Simulation summary

## Pt5Ru (Cmmm)
GAM results
V/N: 15.4 A^3/atom

## Al3CuLa3Sn2 (P-62m)
r2SCAN results
V/N: 24.9 A^3/atom

## Co6FePd (Cmmm)
r2SCAN results
V/N: 11.6 A^3/atom

## Heusler TiCo2Sn (Fm-3m), +1.5% biaxial strain in the (110) plane
LDA results
remark: doubtful
V/N: 13.4 A^3/atom
experiment: unstrained TiCo2Sn (Fm-3m): volume = 14.02 Å³/atom (diffraction)

## Ag3O4V (P2_12_12_1)
HSEsol results
V/N: 14.9 A^3/atom
experiment: Ag3O4V (C2/c): volume = 14.58 Å³/atom (100 K, diffraction)

## ordered Ba0.5Sr0.5Te (R3m)
PET-MAD-S 1.6 (machine-learned potential) results
V/N: 40.6 A^3/atom

## Br6NaRb2Tl3 (C2/m)
r2SCAN+rVV10 results
V/N: 35.5 A^3/atom

## Ag4CaSb (F-43m)
r2SCAN results
V/N: 21.0 A^3/atom

## K2TaF8 (P-1)
r2SCAN results
V/N: 19.1 A^3/atom

## Pd2Ti3W (Cmmm), 3 GPa
SG4 results
V/N: 15.0 A^3/atom

## Al3Rh2RuSc3 (P-62m)
r2SCAN results
V/N: 16.7 A^3/atom

## YLu3Zr2P6 (Amm2), -0.75% biaxial strain in the (010) plane
PET-OMAD-S (machine-learned potential) results
V/N: 19.3 A^3/atom